Calculated properties

ruthenium nickel silicide (Ru3NiSi8) [R-3m]; PET-OMat-S (machine-learned potential); frequency of the lowest Γ-point optical mode (negative values denote imaginary frequencies): 59.61 1/cm
B2AlSb3 [P3m1]; DFT-PBE; mass density: 5.230 g cm⁻³; ⟨dNN⟩: 2.365 Å; length of lattice vector a: 3.920 Å; c: 19.75 Å; ⟨dNN⟩ (B site, 4-fold coordination): 2.353 Å
rock-salt YbS; DFT-r2SCAN; mass density: 7.94 g cm⁻³; energy relative to competing phases: -513 meV/atom; atomization energy per atom: 4.95 eV per atom [lab value: density 7.38 g/cm³, cohesive energy 199.4 kcal/mol (mass spectrometry)]
LiCoNbO4 [Cmc21]; r2SCAN+U; mass density: 4.84 g cm⁻³; energy relative to competing phases: 30 meV/atom
Ca2CoOsSi2 [P-4m2]; DFT-r2SCAN; heat of formation: -0.52 eV per atom
tin silicide (SnSi3) [P3m1]; DFT-PBEsol; computed energy gap: 0.00 eV
K2SrO2 [Ibam]; a calculation of effective masses (r2SCAN on HSE06's structure, without spin-orbit coupling); hole effective mass in the lightest direction: 2.02 m₀; mh* along the heaviest direction: 17.15 m₀; splitting between the top two valence bands at the VBM: 0.24 eV; minimum CB to CB+1 separation ΔE_min around the CBM: 2.85 eV; smallest separation ΔE_min to the next band for near-edge hole states: 0.11 eV
scandium indium aluminum nitride (ScInAl2N4) [P4mm]; SevenNet-l3i5+D3(BJ) (machine-learned potential); frequency of the lowest Γ-point optical mode (negative values denote imaginary frequencies): -175.1 1/cm
CaYPd2 intermetallic [R3]; DFT-r2SCAN; total magnetic moment per atom: 0.00 μB per atom
Li2SnO3 [C2/m]; DFT-HSE06; computed smallest direct gap: 5.25 eV
vanadium sulfide (VS2) [P-3m1]; PBE+D3(BJ); cell volume per atom: 15.9 A^3/atom
ramsdellite MnO2 [Pnma]; r2SCAN+U+rVV10; largest atomic magnetic moment: 2.58 μ_B; μ0M: 0.00 T; energy of the lowest non-ferromagnetic order relative to the ferromagnetic state: -26 meV per magnetic atom [lab value: MnO2 (P42/mnm): ordered moment 2.34 μB (for Mn)]
Cs2Cd3Te4 [Ibam]; r2SCAN+rVV10; cell volume per atom: 37.9 A^3/atom [lab value: volume 37.08 Å³/atom (diffraction)]
Ru3Al intermetallic [Fm-3m], using the Cu3Al cell parameters; DFT (LDA); DOS near EF (about ±0.2 eV): 1.022 states/eV per atom; average Fermi velocity: 2.132 10⁵ m/s; largest single-site spin moment (m_max): 0.000 μ_B
lead titanium oxide (PbTi3O7) [P2_1/m]; DFT-r2SCAN; mass density: 5.74 g cm⁻³; energy relative to competing phases: -8 meV/atom; atomization energy per atom: 6.32 eV per atom [lab value: density 5790 kg/m³ (monoclinic)]
ZnPb intermetallic [Pm-3m]; MACE-MPA-0 (machine-learned potential); heat of formation: 0.17 eV per atom